Computed values

Task: estimate the r²SCAN result for Nb2CoAs (P21/m).
Answer: bulk modulus 191 GPa

Task: estimate the SevenNet-l3i5 (machine-learned potential) result for Cr3NNi (P-4m2, no. 115) (remark: doubtful).
Answer: bulk modulus 375 GPa

Q: What does r2SCAN+U give for Mn2O8TaZr (Cmmm, no. 65)?
A: The bulk modulus is 200 GPa.

Q: What does LDA give for S2Zr (P63mc, no. 186)?
A: The bulk modulus is 45 GPa.
In the lab, S2Zr (P-3m1) shows a bulk modulus of 32.7 GPa (powder, synchrotron XRD without pressure medium).

Task: estimate the r²SCAN result for Cr4Mn3 (I4/mmm, no. 139).
Answer: bulk modulus 92 GPa

Task: estimate the r²SCAN result for Ge6TaV2 (C222, no. 21).
Answer: bulk modulus 150 GPa

Q: What does r2SCAN+rVV10 give for C12H16Cl4N2Pd (C2/m)?
A: The bulk modulus is 14 GPa.

Task: estimate the r²SCAN result for AuPdZr (I4mm, no. 107).
Answer: bulk modulus 166 GPa

Task: estimate the r²SCAN result for CaGa2Mg (Pnma, no. 62).
Answer: bulk modulus 47 GPa

Q: What does r²SCAN give for BaGeSn (P-3m1, no. 164)?
A: The bulk modulus is 42 GPa.

Task: estimate the r2SCAN+rVV10 result for As4Ba3P2Sr3 (P-62m, no. 189).
Answer: bulk modulus 42 GPa

Task: estimate the r²SCAN result for ordered Sr0.0625Ca0.9375 (P4/mmm, no. 123).
Answer: bulk modulus 17 GPa

Q: What does r²SCAN give for MnS8V4 (P63/mmc, no. 194)?
A: The bulk modulus is 59 GPa.

Q: What does r2SCAN+rVV10 give for In2Te5 (C2/m, no. 12)?
A: The bulk modulus is 20 GPa.

Task: estimate the r²SCAN result for In3PtRh2 (Immm, no. 71).
Answer: bulk modulus 168 GPa

Q: What does MACE-MPA-0 (machine-learned potential) give for PtRhV2 (Cmmm, no. 65)?
A: The bulk modulus is 229 GPa.

Q: What does PET-OMat-S (machine-learned potential) give for Al4AuRh3 (P4/mmm, no. 123)?
A: The bulk modulus is 161 GPa.

Task: estimate the r²SCAN result for Pd6Sb2Sn (P-62m, no. 189).
Answer: bulk modulus 141 GPa

Q: What does BLYP give for Er (P63/mmc, no. 194)?
A: The bulk modulus is 43 GPa.
Experiment gives it a bulk modulus of 41.1 GPa.

Task: estimate the r²SCAN result for Al3Rh2Y2 (C2/m, no. 12).
Answer: bulk modulus 106 GPa

Task: estimate the r2SCAN+rVV10 result for C6H6N2O2 (P21/c, no. 14).
Answer: bulk modulus 24 GPa

Task: estimate the r2SCAN+rVV10 result for BaGa3Pt (Cmcm, no. 63).
Answer: bulk modulus 72 GPa

Q: What does r²SCAN give for Pt15Si8Zn (I-4m2, no. 119)?
A: The bulk modulus is 214 GPa.

Task: estimate the r²SCAN result for Ga2Pd9Zr (P4/mmm, no. 123).
Answer: bulk modulus 176 GPa